By experiment, one obtains for ZrSiO4 (zircon, I41/amd, 24 atoms per cell) a volume of the conventional unit cell of 260.5 Å³.

By experiment, one obtains for DyFeC2 (Amm2, 8 atoms per cell, polycrystal, powder diffraction) a volume of the conventional unit cell of 98.15 Å³.

Measurements on SiO2 (rutile type, P42/mnm, Z = 2, single crystal, single-crystal XRD) yield a volume of the conventional unit cell of 46.62 Å³.

Measurements on GaN (wurtzite, P63mc, 4 atoms per cell, 298 K) yield a volume of the conventional unit cell of 45.73 Å³.

Measurements on La3BWO9 (P63, Z = 2, diffraction) yield a volume of the conventional unit cell of 371.1 Å³.

Measurements on CoH18C6N2Cl4 (P-1, 62 atoms per cell, 183 K, diffraction) yield a volume of the conventional unit cell of 698 Å³.

By experiment, one obtains for C8H12ClNO2 (P-1, 48 atoms per cell, 100 K, diffraction) a volume of the conventional unit cell of 418.2 Å³.

Measurements on MgSn(BO3)2 (R-3, hexagonal axes, Z = 3, diffraction) yield a volume of the conventional unit cell of 286.5 Å³.

By experiment, one obtains for B4Cl4 (P42/nmc, 16 atoms per cell, single crystal, single-crystal X-ray diffraction) a volume of the conventional unit cell of 356.7 Å³.

By experiment, one obtains for CsPbBr3 (Pm-3m, Z = 1, diffraction) a volume of the conventional unit cell of 202.3 Å³.

Measurements on TlF (I4/mmm, 4 atoms per cell, diffraction) yield a volume of the conventional unit cell of 88.56 Å³.

Measurements on Cs2TaCl6 (tetragonal, I4/mmm, 18 atoms per cell, 4 K, powder XRD refinement) yield a volume of the conventional unit cell of 539.8 Å³.